crystal	space group	case	functional	remark	result	lab value
calcium oxide	P4₂/mnm, no. 136	-	r2SCAN	-	magnetization M 0.00 μB/atom	-
WSeTe	P-3m1	sheet, 1 layer	PBE+D3(BJ)	-	energy of cleavage 0.61 J/m²	-
ZrTi₃N₄	P4/mmm, no. 123	-	PET-MAD-S 1.6 (machine-learned potential)	-	formation enthalpy -1.94 eV/atom	-
Ruddlesden-Popper Sr2TiO4	I4/mmm	-	DD-r2SCANH with spin-orbit coupling	-	calculated E_g 4.31 eV	band gap 3.52 eV (powder, 295 K, diffuse reflectance)
2H-CuGaO2	P63/mmc	-	rSCAN	doubtful	directionally averaged hole effective mass (harmonic mean) 3.481 mₑ	-
Tl₃CrBrCl₄	C2/c, no. 15	-	r2SCAN+U+rVV10	-	crystallographic density D_x 5.96 g cm⁻³; energy above the convex hull of competing phases 48 meV atom⁻¹	-
alpha-titanium nitride bromide	-	sheet, layer count 2	PET-MAD-S 1.6+D3(BJ) (machine-learned potential)	-	energy of cleavage 0.29 J/m²	-
YPt₅	P6/mmm, no. 191	-	PBEsol	-	crystallographic density D_x 16.61 g cm⁻³; average nearest-neighbor distance 2.721 Å; unit-cell parameter a 5.277 Å; unit-cell edge length c 4.410 Å; mean first-shell distance at the Pt site 2.666 Å	-
PtRh	R-3m, no. 166	-	revPBE	-	calculated E_g 0.00 eV	-
Ta₃VC₂	P3m1, no. 156	-	PBEsol	-	min. optical phonon freq. at Γ (imag. as negative) 73.85 1/cm; phonon resistivity ρ_ph perpendicular to c at T = 300 K 26.30 μΩ·cm; c-axis ρ_e-ph at 300 K 24.68 μΩ·cm; λ_ep 0.172; electron mean free path at 300 K 13.77 nm	-
beta-lithium aluminide	Fd-3m, no. 227	-	PBEsol	doubtful	ρ(300 K) 34.8 μΩ·cm	resistivity 21 μΩ cm (295 K)
thallium indium disulfide-II	-	-	LDA	-	V/N 22.5 Å³ per atom	volume 23.39 Å³/atom (diffraction)
CaLaRu₂Rh₂	Imm2, no. 44	-	r2SCAN	-	formation enthalpy -0.31 eV/atom	-
MoRuSi	F-43m, no. 216	-	PBEsol	-	bulk modulus B_0 229 GPa	-
MoSe2, doped with 10^15.8 cm⁻³ Ti, grown at 1100 °C with anion share 0.7	-	-	VASP (PBEsol with hybrid band edges)	in holes, at the solubility limit	doping limit in cm⁻³ (log10) 17.52	-
Zr₂TaB₆	R-3m, no. 166	-	PET-OMAD-S (machine-learned potential)	-	V/N 9.7 Å³ per atom	-
cesium pentazolate	I4cm, no. 108	-	HSE06	-	magnetization M 0.00 μB/atom	-
sodium azide	P6₃/mmc, no. 194	-	r2SCAN+rVV10	-	magnetization M 0.00 μB/atom	-
Ni₂O₂F	P-1, no. 2	-	r2SCAN	-	magnetization M 0.00 μB/atom	-
MgZnSe₂	R-3m, no. 166	-	PBEsol	-	V/N 19.3 Å³ per atom	-
rock-salt BaS	Fm-3m	-	PBEsol	-	bulk modulus B_0 47 GPa	bulk modulus 55.1 GPa (diamond-anvil powder XRD)
ScGaO3	P63cm	-	r2SCAN	-	formation enthalpy -2.97 eV/atom	-
Cs₂Pb₂S₃	R32, no. 155	-	HSE06	-	calculated E_g 1.66 eV	-
rhombohedral aluminum carbide	-	10 GPa	PET-OMAD-S (machine-learned potential)	-	V/N 10.9 Å³ per atom	Al4C3 (R-3m) at ambient pressure: volume 11.42 Å³/atom (diffraction)
Li₄MnCu₄P	P4/n, no. 85	-	r2SCAN	-	crystallographic density D_x 4.75 g cm⁻³; energy above the convex hull of competing phases 229 meV atom⁻¹; E_coh 2.97 eV/atom; density of states at the Fermi level 0.22 per eV per atom	-
FeGaS₃	Cm, no. 8	-	r2SCAN+rVV10	-	highest magnetic moment on any atom 3.35 μ_B; volume magnetization μ_0M 0.00 T; energetic preference for ferromagnetism over the lowest-lying alternative ordering -465 meV per magnetic atom	-
B2 LuAu	Pm-3m, no. 221	biaxially strained by +3% in the (001) plane, cell otherwise fixed	CHGNet 0.3.0 (machine-learned potential)	without LO-TO splitting	maximum zone-center phonon frequency (no LO-TO splitting) 25 1/cm	-
K₄H₃Cl	Pm-3m, no. 221	-	the Bethe-Salpeter equation (on r2SCAN's bands)	-	lowest singlet exciton binding energy from the Bethe–Salpeter equation 1.076 eV; energy of the first bright exciton relative to the lowest singlet exciton 0.000 meV; total oscillator strength density of the lowest-lying bright exciton 6.53 per nm³; energy of the lowest singlet exciton relative to the lowest triplet 464.0 meV	-
+1% strained, functionalized Si surface made up of Cl-Si-Si-PH₂ dimers	-	-	Quantum ESPRESSO (PBE, equivalent core)	-	2p core-level shift (CLS) of the left silicon atom 0.72 eV; right-atom Si 2p BE shift 0.17 eV	-
GeSi₅N₈	I-4, no. 82	-2% [110] uniaxial strain	revPBE	-	calculated lowest direct band-gap energy E_dir 3.883 eV	-
InSe, doped with 10^16.65 cm⁻³ Mg, grown at 600 °C with anion share 0.8	-	-	VASP (PBEsol with hybrid band edges)	-	log10 hole carrier concentration (cm-3) 1.138	-
Ge₃SSeTe (010) surface	Cm, no. 8	8.0 Å thick film	PBE	-	surface energy 0.17 J/m²	-